Compound & Symmetry & Case & Functional & Remark & Calculated band gap [eV] & experiment \\
\hline
CoIn2SnBi & P3m1 & - & WC & - & 0.00 & - \\
alpha-ThSi2-type lanthanum disilicide & I4$_1$/amd, #141 & - & r2SCAN0 & - & 0.00 & band gap = 0 eV (a metal, no gap) \\
In2BiSbS6 & Pmn21 & +1.5% biaxial strain in the (100) plane & RS-DDH & - & 2.42 & - \\
KHSeO3 & P-1 & - & hybrid DFT (HSE06) & - & 5.76 & - \\
Cu$_2$SiSe$_{0.312}$S$_{2.688}$ & Cc, #9 & substitutionally disordered alloy & hybrid DFT (HSE06) & - & 2.33 & - \\
monoclinic K$_3$NdP$_2$S$_8$ & P2$_1$/c, #14 & - & r2SCAN+rVV10 & 4f levels left out & 2.75 & - \\
Cs2PbNp3S8 & R3m & - & hybrid DFT (HSE06) & - & 2.30 & - \\
1T-silicon ditelluride & - & +2% uniaxial strain along [11-20] & DFT (r2SCAN) & - & 0.00 & - \\
LaHAt2 & P63/mmc & - & hybrid DFT (HSE06) & - & 3.51 & - \\
tetragonal RhAgSn$_4$ & I4/mcm, #140 & - & DFT (r2SCAN) & - & 0.00 & - \\
orthorhombic strontium zirconate & Imma, #74 & - & hybrid DFT (HSE06) & - & 5.13 & - \\
rhombohedral ordered Na$_{0.8}$Li$_{0.2}$Br & R$\bar{3}$m, #166 & - & hybrid DFT (HSE06) & - & 5.58 & - \\
monoclinic CuP$_2$S$_6$ & C2/c, #15 & - & hybrid DFT (HSE06) & - & 0.33 & - \\
monoclinic tantalum pentoxide & C2/m, #12 & +3% shear strain between [001] and [010] & DFT (PBEsol) & - & 3.14 & unstrained Ta2O5 (phase not stated): band gap = 4.0 eV (approximate) \\
Na2TlFeO4 & P2/m, No. 10 & - & hybrid DFT (HSE06) & - & 2.56 & - \\
monoclinic NiZr$_2$S$_4$ & C2/m, #12 & - & hybrid DFT (HSE06) & - & 0.00 & - \\
tetragonal Nb$_2$NiSn & P4/mmm, #123 & - & DFT (r2SCAN) & - & 0.00 & - \\
AlN & Fm-3m & - & hybrid DFT (HSE06) & - & 6.08 & AlN (hexagonal, P63mc): band gap = 6.3 eV \\
ScVO4 & Cmcm & - & hybrid DFT (HSE06) & - & 4.63 & ScVO4 (I41/amd): optical gap = 3.49 eV (77 K, lowest band of the luminescence excitation spectrum) \\
La4LuBiV6O24 & I-4m2 & - & hybrid DFT (HSE06) & - & 4.50 & - \\
hexagonal BaRh$_2$Sn & P6$_3$/mmc, #194 & -2% biaxial strain in the (10-10) plane & DFT (PBEsol) & - & 0.00 & - \\
monoclinic C$_6$H$_{20}$Cl$_2$N$_2$O$_{10}$ & C2/c, #15 & - & r2SCAN+D3(BJ) & - & 6.23 & - \\
tetragonal Li$_2$WF$_6$ & P4$_2$/mnm, #136 & - & r2SCAN+U & - & 2.20 & - \\
chalcopyrite BeGeP$_2$ & - & - & DFT (r2SCAN) & - & 1.14 & - \\
rhombohedral scandium(III) selenide & R$\bar{3}$c, #167 & - & hybrid DFT (HSE06) & - & 2.01 & Sc2Se3 (Fddd): band gap = 2.13 eV \\
trigonal ordered HgS$_{0.8}$Te$_{0.2}$ & P3m1, #156 & - & DFT (r2SCAN) & - & 0.00 & - \\
rhombohedral ordered In$_{0.6}$Al$_{0.4}$P & R3m, #160 & -3% biaxial strain in the (11-20) plane, other dimensions held & hybrid DFT (HSE06) & - & 1.53 & In0.6Al0.4P (alloy, P63mc): band gap = 2.23 eV (nanostructure, 300 K, photoluminescence) \\
N & R-3c & - & rev-vdW-DF2 & doubtful: the pseudopotential, basis or grid may have caused an error & 7.04 & N2 (Pa-3): optical gap = 8.5 eV (film, 6 K, VUV absorption) \\
Sr2Al2Sn3 & C2/m & - & DFT (PBEsol) & - & 0.00 & - \\
monoclinic Hf$_3$Se$_4$Te$_2$ & C2/m, #12 & - & HSE06+D3(BJ) & - & 0.46 & - \\
orthorhombic Mg$_2$WO$_5$ & Cmcm, #63 & - & hybrid DFT (HSE06) & - & 3.90 & - \\
LiCaCoH6 & F-43m & +2% biaxial strain in the (110) plane, other dimensions held & hybrid DFT (HSE06) & - & 4.48 & - \\